DFT results

compound, space group, system, functional, remark, result, expt.
monoclinic Pd4PtBi2, C2/m, -, r2SCAN, -, plasma frequency 4.23 eV; rms Fermi velocity 5.77 ×10⁵ m/s; resistivity times mean free path 17.3 ×10⁻¹⁶ Ω m²; lowest plasma frequency 3.61 eV; highest plasma frequency 5.23 eV; resistivity times mean free path along best axis 12.3 ×10⁻¹⁶ Ω m², -
LiPd6Al, Fm-3m, -, r2SCAN, -, phonon-limited resistivity at 300 K along the best direction in r2SCAN 24.14 μΩ cm; ratio of the highest to the lowest resistivity by direction in r2SCAN 1.00; phonon-limited resistivity at 77 K by Ziman's formula in r2SCAN 4.84 μΩ cm; rise of the phonon-limited resistivity with temperature at 300 K 0.348 % per K; Drude lifetime of the electrons at 300 K in r2SCAN 10.4 fs; plasma energy in r2SCAN 4.41 eV, -
orthorhombic LaPdAl, Pbcm, -, r2SCAN, -, "electrons per atom (filled shells, Al 3p) 2.1; band centre from the Fermi level (filled shells, Al 3p) -2.60 eV", -
rhombohedral CdZnIn4O8, R3m, -, r2SCAN, -, energy above hull 50 meV/atom; cohesive energy 4.18 eV/atom; density 6.84 g/cm³, -
orthorhombic MgCd3Te4, Amm2, interstitial P, r2SCAN+rVV10, -, binding energy of one added P atom -2.45 eV; volume that one added P atom takes up 19.7 Å³; change of the cell's net moment with one P atom added 1 μB, -
orthorhombic HoCoO3, Pnma, -, rVV10, -, volume 10.6 Å³ per atom, volume = 10.27 Å³/atom (diffraction)
rhombohedral Ti2PS, R3m, -, r2SCAN, -, absorption of a small sphere in water (400 to 700 nm) 21 μm²/μm³; absorption of a small sphere in water (700 to 1350 nm) 6.2 μm²/μm³, -
monoclinic Sr3CuSb2O9, C2/m, -, r2SCAN, -, energy above hull 53 meV/atom; cohesive energy 4.84 eV/atom; density 6.18 g/cm³; formation energy with spin-orbit coupling -2.171 eV/atom, -
trigonal SrIr2O6, P-31m, "+2.25% uniaxial deformation along [0001], cell otherwise fixed", r2SCAN, -, net magnetic moment 0.24 μB per atom, -
monolayer α-In2Se3 (tetrahedral In down) on Nb2CS2, -, -, r2SCAN+rVV10, -, unrelaxed work of separation 0.263 J/m²; spacing 3.33 Å; work function of the contact 5.90 eV; change of vacuum level on adding the sheet 0.743 eV, -
monoclinic CdZnTe2, Cm, -, HSE06+SOC, -, "undoped Seebeck coefficient (best conducting, 900 K) -522 μV/K; undoped Seebeck coefficient (second, 900 K) -568 μV/K; undoped Seebeck coefficient (third, 900 K) -574 μV/K", -
orthorhombic C6H8Cl8N4Pt, Pnnm, -, r2SCAN+SOC, -, valence spin splitting 0.00 meV; valence spin splitting coefficient α 0.00 eV Å; conduction spin splitting 0.00 meV; conduction spin splitting coefficient α 0.00 eV Å, -
film of rhombohedral RbLaSe2(10-14) on tetragonal InGaP2(112) [zincblende (110)], -, -, r2SCAN+rVV10 with HSE06 band edges, -, valence offset (film less substrate) -0.99 eV; conduction offset (film less substrate) 0.10 eV, -
tetragonal VMnGa, I4mm, "neutral missing Ga atom, vs. pure elements, 27 atoms/cell", PBEsol, -, formation energy 2.49 eV, -
ScZrCu2, P4/mmm, -, r2SCAN, -, states at the Fermi level 0.67 per eV per atom, -
tetragonal Ba4LaO5, I4, -, r2SCAN, -, elastic constant (C11) 132 GPa; elastic constant (C12) 51.3 GPa; elastic constant (C13) 48.8 GPa; elastic constant (C33) 116 GPa; elastic constant (C44) 36.7 GPa; elastic constant (C66) 42.5 GPa, -
rhombohedral Sr3Pd6PtB2, R-3m, -, r2SCAN, -, unscreened plasma energy of free electrons 2.69 eV; least unscreened plasma energy over polarisations 2.14 eV; lowest plasmon 20.89 eV; plasmonic quality −ε1/ε2 at 633 nm 0.10; sunlight absorbed by an opaque piece 44 %; daylight through a 10 nm film 29 %, -
monoclinic BiCdO2Cl, P2_1/m, n-type carriers, r2SCAN+SOC, -, highest power factor over relaxation time (300 K) 6.4 ×10¹⁰ W/(m K² s); highest power factor over relaxation time (600 K) 16 ×10¹⁰ W/(m K² s); highest power factor over relaxation time (900 K) 27 ×10¹⁰ W/(m K² s), -
MgAg2Ga4, Imm2, -, r2SCAN, -, formation energy 0.06 eV per atom, -
SrIrAl2, R-3m, -, r2SCAN, -, sunlight absorbed by an opaque piece 46 %; width of hyperbolic range 0.44 eV; mean interband ε2 from 800 to 2500 nm 15, -
orthorhombic Ag2Ta2O3F6, P2_12_12_1, -, HSE06, -, computed least direct gap 4.83 eV; computed band gap with spin-orbit coupling 4.64 eV; computed least direct gap with spin-orbit coupling 4.66 eV, -
orthorhombic Ag2CdSnTe2Se2, Fmm2, p-type carriers, r2SCAN+SOC, "The undoped crystal's own electrons and holes change the coefficient by 10 μV/K or more up to 10¹⁹ per cm³ at 300 K, up to 10²⁰ at 600 K and up to 10²⁰ at 900 K, and the second set's often at heavier doping and lower temperature too. Those values, of which some even have their sign reversed, hang on the gap, and on giving electrons and holes the same relaxation time. r2SCAN usually makes a gap too narrow. HSE06 gives these bands a gap of 0.35 eV", Seebeck coefficient at 900 K (doping 1e+18 per cm³) -33 μV/K; Seebeck coefficient at 900 K (doping 1e+19 per cm³) 7 μV/K; Seebeck coefficient at 900 K (doping 1e+20 per cm³) 202 μV/K; Seebeck coefficient at 900 K (doping 1e+21 per cm³) 116 μV/K, -
magnesite (MgCO3), R-3c, -1.5% [1-100] uniaxial strain, PBEsol, without LO-TO splitting, highest zone-center phonon frequency 1456 cm⁻¹, "unstrained MgCO3 (R-3c): highest zone-centre phonon = 1446 cm⁻¹ (single crystal, Raman)"
monoclinic PtNb2S6, C2/m, -, r2SCAN+D3(BJ), -, density of states within about 0.2 eV of the Fermi level 0.134 states/eV per atom, -
monoclinic Y3ZnCd2In6, C2/m, -, PBEsol, -, volume 22.7 Å³ per atom, -
tetragonal TiRu2Ni, P4/mmm, -, MACE-MPA-0 (machine-learned potential), -, volume 13.4 Å³ per atom, -
wurtzite MgTe, P6_3mc, "+3% biaxial strain in (0001), no Poisson relaxation", LDA, -, "energy relative to the unstrained cell 15.77 meV/atom; mean in-plane stress, positive in tension 2.396 GPa", -
tetragonal Ta4AlW5, P4/mmm, -, PBEsol, -, formation energy -0.03 eV per atom, -
tetragonal Pd5InSe2, I4/mmm, -, r2SCAN+rVV10, -, mean Bader basin volume (Pd) 16.8 Å³; mean Bader basin volume (In) 14.4 Å³; mean Bader basin volume (Se) 23.2 Å³, -
tetragonal Cd3Mn2Te5, I-4m2, T/K = 300, r2SCAN+rVV10, -, frequency below which heat is carried (50%) 24 cm-1; frequency below which heat is carried (90%) 58 cm-1, -
scheelite LuVO4, -, -, sX-LDA, -, computed band gap 4.28 eV, LuVO4 (I41/amd): band gap = 3.8 eV (single crystal)
monoclinic Ni3Ti3Te2O16, Cm, -, r2SCAN+U shifted to the HSE06 gap, -, computed onset above band gap 0.01 eV; onset of direct absorption at 10 per μm 2.67 eV; direct absorption at 589 nm 6.5 per μm; efficiency of an ideal solar cell 0.5 μm thick by direct absorption 28.4 %, -